Computed values

Within r2SCAN+rVV10, K₂NaAgSe₂ (Ibam, No. 72) is found to have an energy above hull of 10 meV/atom, a cohesive energy of 2.97 eV/atom and a density of 3.82 g/cm³. Hᵢ in Hf₃O₃N₂ (Cm, No. 8) was studied in hybrid DFT (HSE06) (remark: further charges may be stable), where its transition level above valence band (+1/-1) equals 2.85 eV and its transition level below conduction band (+1/-1) equals 1.70 eV. Within DFT (r2SCAN), Cu₆Zn₈Si (R3̄, No. 148) is found to have a plasma frequency of 5.79 eV, a rms Fermi velocity of 8.60 ×10⁵ m/s, a resistivity times mean free path of 13.7 ×10⁻¹⁶ Ω m², a lowest plasma frequency of 4.95 eV, a highest plasma frequency of 6.17 eV and a resistivity times mean free path along best axis of 12.6 ×10⁻¹⁶ Ω m². Within hybrid DFT (HSE06), Sr₃NiN₂O (P4/mmm, No. 123) ((001) plane strained biaxially by -0.75%) is found to have a calculated band gap of 2.50 eV. Within hybrid DFT (HSE06), Au₆PNbS₈ (P4̄m2, No. 115) (in the unit cell of Ag₆PNbS₈) is found to have a calculated band gap of 1.00 eV. Rh5ZnGa4 (P4/mmm) was studied in DFT (r2SCAN), where its bulk modulus equals 209 GPa. C₄H₄N₆O₂ (P2₁/c, No. 14) was studied in r2SCAN+rVV10, where its volume equals 9.0 Å³ per atom. As measured, it has a volume of 9.66 Å³/atom (295 K, diffraction). Within DFT (r2SCAN), PbAs₂O₆ (P3̄1m, No. 162) is found to have a highest polar longitudinal frequency of 756 cm-1. The Na_Cd-Na_Cd complex in cubic cadmium telluride was studied in hybrid DFT (HSE06) (remark: a lower state of Na_Cd–Na_Cd(0) may be missing), where its metastable transition level above valence band (0/-1) equals 0.82 eV and its metastable transition level below conduction band (0/-1) equals 0.69 eV. Electrons as charge carriers in In₂AlN₃ (Cmc2₁, No. 36) was studied in HSE06 + SOC, where its Seebeck coefficient at 300 K (doping 1e+18 per cm³) equals -276 μV/K, its Seebeck coefficient at 300 K (doping 1e+19 per cm³) equals -109 μV/K and its Seebeck coefficient at 300 K (doping 1e+20 per cm³) equals -29 μV/K. PbEr₂S₄ (Pnma, No. 62) was studied in DFT (r2SCAN), where its bulk modulus equals 60 GPa. ScPd₃(100) on Cu₂CdGeTe₄(001) was studied in r2SCAN+rVV10 (remark: this method failed a lab check: work of separation), where its work of separation equals 1.90 J/m². Within r2SCAN+U, CaCoP2O7 (P-1) is found to have an elastic constant (C44) of 44.4 GPa, an elastic constant (C55) of 60.9 GPa, an elastic constant (C66) of 45.8 GPa, an elastic constant (C14) of 3.2 GPa, an elastic constant (C15) of -14.9 GPa and an elastic constant (C16) of -0.7 GPa. Within r2SCAN+rVV10 shifted to the HSE06 gap, LiTlCdTe2 (C2/m) is found to have a refractive index at long wavelengths of 2.87, an electronic permittivity of 8.23, a refractive index at 589 nm of 3.43, a birefringence at long wavelengths of 0.235, a birefringence at 589 nm of 0.514 and an onset of direct absorption at 1 per μm of 2.14 eV. Within DFT (r2SCAN), MoMnPt₂ (P4/mmm, No. 123) is found to have an elastic constant (C11) of 438 GPa, an elastic constant (C12) of 62.8 GPa, an elastic constant (C13) of 156 GPa, an elastic constant (C33) of 364 GPa, an elastic constant (C44) of 143 GPa and an elastic constant (C66) of 87.6 GPa. Within DFT (r2SCAN), BaPd₂P₂ (P4/mmm, No. 123) is found to have a states at the Fermi level of 0.20 per eV per atom. Within hybrid DFT (HSE06), NbSi₂C₃ (P6₃mc, No. 186) is found to have a volume of 11.5 Å³ per atom. ZrNbN (P4/nmm, No. 129) was studied in DFT (r2SCAN), where its volume equals 14.5 Å³ per atom. Nb₄MoRh₅ (Pmmm, No. 47) was studied in DFT (r2SCAN), where its shear modulus equals 89.1 GPa, its Young's modulus equals 238 GPa, its Poisson ratio equals 0.34, its density equals 10.6 g/cm³, its hydrostatic bulk modulus equals 244 GPa and its universal anisotropy index equals 1.7. ordered Ga₀.₂Al₀.₈N (Immm, No. 71) (uniaxial [010] strain of -3%) was studied in DFT-PBEsol (remark: without LO-TO splitting), where its top optical phonon equals 757 cm⁻¹. Asᵢ in CaMg₂As₂ (P3̄m1, No. 164) (growth conditions most conducive to defect formation) was studied in r2SCAN with HSE06 band edges (remark: further charges may be stable), where its formation energy with Fermi level at valence band top (charge -3) equals 7.94 eV. Within DFT (r2SCAN), Ca₅Pd₄ (C2/m, No. 12) is found to have an interband ε2 (3 eV) of 7.4 and an interband ε2 (5 eV) of 3.9. CsTlGeCl5Br (Imm2) was studied in DFT (r2SCAN), where its volume equals 29.3 Å³ per atom. InCrO₄Cl (C2/m, No. 12) was studied in DFT (r2SCAN), where its field gradient Vzz (In) equals -1.50 ×10²¹ V/m², its field gradient's asymmetry (In) equals 0.83, its quadrupole coupling size (In) equals 28.0 MHz, its highest NQR line (In) equals 4.40 MHz, its field gradient Vzz (Cr) equals 0.56 ×10²¹ V/m² and its field gradient's asymmetry (Cr) equals 0.81. Within r2SCAN+U, NaCo₃(HAsO₄)₂(AsO₄) (C2/c, No. 15) is found to have an elastic constant (C44) of 29.9 GPa, an elastic constant (C55) of 48.9 GPa, an elastic constant (C66) of 40.4 GPa, an elastic constant (C15) of 9.4 GPa, an elastic constant (C25) of 0.3 GPa and an elastic constant (C35) of -8.8 GPa. Within DFT (r2SCAN), MgGa2 on Si(110) is found to have an interface energy of 0.87 J/m². Sr₃CaMn₂O₅S₂ (I4̄m2, No. 119) (for T = 300 K) was studied in DFT (r2SCAN), where its lattice thermal conductivity equals 4.1 W/(m K), its isotopically pure lattice thermal conductivity equals 4.1 W/(m K), its lattice thermal conductivity in 100 nm grains equals 3.0 W/(m K), its lattice thermal diffusivity equals 1.9 mm²/s, its isochoric heat capacity equals 2.14 MJ/(m³ K) and its heat capacity weighted anharmonic linewidth percent of frequency equals 2.7. Within DFT (r2SCAN), Mg5TeSe4 (Immm) is found to have a volume of 21.7 Å³ per atom. KGaHfCl₆ (P3̄1c, No. 163) was studied in r2SCAN+rVV10, where its energy above hull equals 72 meV/atom, its cohesive energy equals 3.96 eV/atom, its density equals 3.16 g/cm³ and its formation energy with spin-orbit coupling equals -1.902 eV/atom. ZrPdGe (Pnma, No. 62) was studied in HSE06 + SOC, where its undoped conductivity over relaxation time (c, 300 K) equals 12 ×10¹⁸ per Ω m s, its undoped conductivity over relaxation time (c, 600 K) equals 18 ×10¹⁸ per Ω m s and its undoped conductivity over relaxation time (c, 900 K) equals 24 ×10¹⁸ per Ω m s. Within DFT (r2SCAN), Sr3RuO6 (R-3) (at 600 K) is found to have a lattice thermal conductivity of 2.5 W/(m K), an isotopically pure lattice thermal conductivity of 2.5 W/(m K), a lattice thermal conductivity in 100 nm grains of 2.0 W/(m K), a lattice thermal diffusivity of 1.0 mm²/s, an isochoric heat capacity of 2.49 MJ/(m³ K) and a heat capacity weighted anharmonic linewidth percent of frequency of 5.4. The (10-12) surface of MgCN2 (P63/mmc) (ending in N over C, from the bulk band edges) was studied in DFT (r2SCAN), where its surface electron affinity equals 2.01 eV.